Simulation summary

monoclinic lanthanum orthoniobate | SevenNet-0 (machine-learned potential) (remark: doubtful) | volume 15 Å3/atom; vs experiment: volume 13.95 Å³/atom (diffraction)
ZB indium monophosphide, +0.75% equibiaxial strain in (111) | MACE-MPA-0 (machine-learned potential) | volume 27 Å3/atom; vs experiment: unstrained InP (F-43m): volume 25.41 Å³/atom (diffraction)
YZn4Al4P8 (P3m1, No. 156) | PBEsol, Reuss's bound at 300 K | PBEsol Reuss bulk modulus KR at 300 K 81.3 GPa
Sr2YTaO6 (strontium yttrium tantalate) (P21/c, No. 14) | GGA-PBE | volume 14 Å3/atom; vs experiment: volume 14.04 Å³/atom (293 K, diffraction)
ThIr2PtB2 (Cmmm, No. 65) | r2SCAN+rVV10 | calculated band gap 0.0 eV
Au2Sc3F15 (P-1, No. 2) | r2SCAN+rVV10 | calculated min. direct gap 2.89 eV
U2GeN2 (I4/mmm, No. 139) | r²SCAN (remark: the magnetic order is undecided) | net spin moment 0.0 μ_B/atom
Hf4Zn2C3 (0001) surface (R-3m, No. 166) | RPBE | RPBE ΔE_ads(*H) -0.05 eV
Mn2Th3Ge2O4 (I4/mmm, No. 139) | HSE | electronic band gap at the HSE06 level 0.38 eV
RbFe2Br7 (C2) | r2SCAN+rVV10 | highest magnetic moment on any atom 3.72 Bohr magnetons | magnetization 0.00 T | energy gain of the FM state over the most stable alternative spin configuration -45.6 meV per magnetic atom
CsYCdSe3 (Cmcm, No. 63), +2% equibiaxial strain in (010) | rSCAN | calculated smallest direct gap 2.553 eV; vs experiment: CsYCdSe3 (Cmcm): optical gap 2.54 eV (for light along the 11.1 Å axis, at an unstated temperature, by optical absorption, on a single crystal)
Mg9NiCu8Sn9 (I-4m2, No. 119), spin-paired calculation | r²SCAN | formation energy from the elements -0.2 eV per atom
PbAuF8 (P1) | r²SCAN | formation energy from the elements -1.5 eV per atom
KCu2S2 (I4/mmm, No. 139) | GGA-PBEsol | ρ 4.14 g/cc | total DOS at the Fermi energy 0.57 per eV per atom
B3 beryllium selenide, under 12 GPa | GW (G0W0 from PBE) | calculated smallest direct gap 6.300 eV; vs experiment: BeSe (zincblende, F-43m) at ambient pressure: smallest direct gap 5.5 eV (direct gap at zone centre)
CuAu-ordered Ga0.5Al0.5N, -0.5% equibiaxial strain in (001) | r2SCAN+rVV10 | volume 11 Å3/atom
Ba8AgP5 (I-4), temperature: 300 | Boltzmann equation in PET-MAD, on a structure that the potential relaxed and DFT didn't | relative coherence contribution to the lattice thermal conductivity at 300 K (BTE, machine-learned potential) 14 % | τ_4ph⁻¹/τ_tot⁻¹ for heat-carrying phonons at T = 300 K (machine-learned potential, Boltzmann equation) 7 % | thermal-conductivity-weighted median phonon mean free path at 300 K from the BTE with a machine-learning interatomic potential 26.3 nm
D022 TaAl3 (I4/mmm), -3.6% biaxial strain in the (110) plane | r²SCAN | volume 15 Å3/atom; vs experiment: unstrained TaAl3 (I4/mmm): volume 15.75 Å³/atom (293 K, diffraction)
RbLi4Ca2Sb3 (R-3m, No. 166) | r²SCAN | compression modulus 27 GPa
ordered In0.5Ga0.5Se (P3m1, No. 156), two-dimensional crystal, 3-layer slab | PBE+D3(BJ) | cleaving energy 0.3 J/m^2
MgCdGeSe4 (Pnma, No. 62) | r²SCAN | static dielectric constant 14
AcOsSi3 (I4mm) | r²SCAN | ρ 8.67 g/cc | energy relative to the most stable decomposition products 9 meV per atom | cohesion energy 5.71 eV per atom | total DOS at the Fermi energy 0.39 per eV per atom
Sc(OH)2Br (Pnma, No. 62) | r2SCAN+rVV10 | volume 11 Å3/atom
NbMoS2Se2 (P3m1), neutral Nb vacancy, 24-atom cell, from the pure elements | PBE+D3(BJ) | formation energy E_f 4.7 eV
ordered CoSi0.25Ge0.75 (R3, No. 146) | GGA-PBEsol | frequency of the lowest Γ-point optical mode (negative values denote imaginary frequencies) 155.0 cm-1
Y3RhAu (R3, No. 146) | r²SCAN | volume 25 Å3/atom
TaVC (P3m1, No. 156) | GGA-PBEsol | DOS near EF (about ±0.2 eV) 0.390 states/eV per atom | average Fermi velocity 2.602 10⁵ m/s | polycrystalline shear modulus in the Voigt-Reuss-Hill approximation 127.5 GPa | Hill-averaged Young's modulus 326.9 GPa | second-order elastic constant C11 472.3 GPa | second-order elastic constant C12 149.2 GPa
6 nm layer of Al6Ga16In14N36:Ba | VASP (HSE06 on PBE+U geometries) | transition level referenced to the VBM 1.136 eV | electron capture barrier ΔEb 0.130 eV | log10(τ_SRH) -8.33 s | decimal logarithm of the internal quantum efficiency at 10 amperes per square centimetre -0.265 %
HAsO2 (P21) | HSE | calculated band gap 5.0 eV
B2 LaHg | rSCAN | volume 30 Å3/atom; vs experiment: volume 28.85 Å³/atom (diffraction)
Au2Zn (I4/mmm, No. 139) | r²SCAN | formation energy from the elements -0.2 eV per atom
zinc-blende aluminium antimonide (110) surface, 13.2 Å thick film | SCAN | surface electron affinity 4.2 eV; vs experiment: surface electron affinity 3.6 eV ((110) face, photoelectric threshold minus the band gap)